| Crystal | Space group | experiment | Functional | V/N [A^3/atom] |
|---|---|---|---|---|
| Ba<sub>3</sub>BPO<sub>3</sub> | P6<sub>3</sub>/mmc | volume = 22.13 Å³/atom (diffraction) | MS-PBEl | 23 |